Computed values

With r2SCAN+rVV10, we obtain for W3MoSe4S4 (P3m1) a V$_{zz}$ at the Mo nucleus of -8.46 ×10²¹ V/m², an EFG asymmetry parameter η at the Mo site of 0.00, a magnitude of the Mo quadrupole coupling constant of 4.50 MHz and a highest-frequency Mo NQR line of 1.35 MHz.
With hybrid DFT (HSE06), we obtain for anti-B-sesquioxide-type magnesium nitride a calculated E$_g$^dir of 2.668 eV. In experiments on Mg3N2 (Ia-3), the band gap is 2.8 eV.